Calculated properties

| Formula | Space group | Case | Method | Remark | Result | observed |
|---|---|---|---|---|---|---|
| ScCo2Al intermetallic | Fm-3m | - | r²SCAN | - | heat of formation -0.42 eV/atom | - |
| potassium copper selenide (KCu7Se8) | I-4m2 | - | r²SCAN | - | total magnetic moment per atom 0.00 μB per atom | - |
| DySbOS2 | Pmn21 | - | HSE | 4f levels left out | calculated band gap 0.46 eV | - |
| CsSbTeO6 | Imma | - | r²SCAN | - | modulus of elasticity in shear 90 GPa; Young's modulus E 220 GPa | - |
| rock-salt columbium carbide | - | P = 1.5 GPa | RPBE | - | electronic DOS in a window of about ±0.2 eV centered on the Fermi energy 0.375 states/eV per atom; mean magnitude of the group velocity on the Fermi surface 7.966 10⁵ m/s; Drude plasma energy ħω_p averaged over directions 7.413 eV; ⟨ρλ⟩ (orientational average) 7.209 10⁻¹⁶ Ω m² | - |
| TcRh2 intermetallic | P-3m1 | - | r²SCAN | - | heat of formation -0.09 eV/atom | - |
| CsGaO2 | Cmmm | - | r²SCAN | without LO-TO splitting | highest phonon wavenumber at q = 0 (without LO–TO splitting) 870 cm^-1 | - |
| ruthenia | P42/mnm | - | GFN1-xTB (tight binding) | - | mean atomic volume 10.6 Å³/atom | volume 10.46 Å³/atom (diffraction) |
| sodium gold silicide (NaAuSi) | P-6m2 | - | r²SCAN | - | heat of formation -0.21 eV/atom | - |
| BaTa2O6 | P4/mmm | - | r²SCAN | - | heat of formation -3.21 eV/atom | - |
| cubic NiLaO3 | - | double counting: following, kelvin: 300 | PBEsol+DMFT at 300 K | - | magnetic-ion contribution to the states at the poorer edge of the DMFT gap (0 if there is no gap or a wide band sets it) 0.0 % | - |
| NaLi4MgBO9C2 | Pm | treated as non-magnetic | HSE | - | mean atomic volume 9.9 Å³/atom | - |
| B2 RuTi(110) surface | - | d_slab = 12.9 Å | r2SCAN+rVV10 | - | electron work function 4.62 eV | - |
| YTe | P-6m2 | - | PET-OMAD-S (machine-learned potential) | - | mean atomic volume 28.3 Å³/atom | YTe (Fm-3m): volume 28.30 Å³/atom (diffraction) |
| iron diarsenide | - | (100) slab, t ≈ 10 Å, outermost As atoms replaced with Bi | GGA-PBEsol | - | electronic DOS in a window of about ±0.2 eV centered on the Fermi energy 0.654 states/eV per atom; spin polarisation in the vicinity of the Fermi level -14.14 %; highest spin moment of any atom 1.284 μ_B | - |
| Ti2InB | P63/mmc | on the lattice of Ti2InC | GGA-PBEsol | - | electron-phonon resistivity at 300 K 19.7 μΩ-cm | - |
| NaCl-type scandium monophosphide | - | - | r²SCAN | - | density ρ 3.35 g/cm³; cohesive energy 5.40 eV/atom; D(E_F) 0.103 per eV per atom | density 3.28 g/cm³ (X-ray), cohesive energy 1062 kJ/mol (heats of formation) |
| chromium vanadium oxide (CrV2O6) | P42nm | transition: Curie | r2SCAN+U linear response | - | Weiss constant θ from linear-response J_ij 47 K; linear-response magnon bandwidth W 745 meV | - |
| ScZrCoNi intermetallic | F-43m | - | GGA-PBE | - | total magnetic moment per atom 0.07 μB per atom | - |
| cubic titanium(IV) carbide | - | - | r²SCAN | - | electronic DOS in a window of about ±0.4 eV centered on the Fermi energy 0.140 states/eV per atom; Drude plasma energy ħω_p averaged over directions 3.824 eV; ⟨ρλ⟩ (orientational average) 23.37 10⁻¹⁶ Ω m² | - |
| lithium aluminum disulfide | Pmc21 | - | r²SCAN | - | density ρ 2.06 g/cm³; signed distance to the hull of all other phases (positive above) 12 meV per atom; cohesive energy 4.23 eV/atom | - |
| HfPt5 intermetallic | F-43m | - | r²SCAN | - | density ρ 19.27 g/cm³; signed distance to the hull of all other phases (positive above) 235 meV per atom; cohesive energy 6.36 eV/atom; D(E_F) 0.42 per eV per atom | - |
| Zr5ZnSn3 | P63/mcm | - | a learned potential, at 300 K with vibrations, on a structure that the potential relaxed and DFT didn't | - | volume at room temperature from a machine-learned potential including vibrational effects 21.03 Å³/atom | - |
| ceria (CeO2) | Fm-3m | - | WC | - | mean atomic volume 13.2 Å³/atom | volume 13.18 Å³/atom (298 K, diffraction) |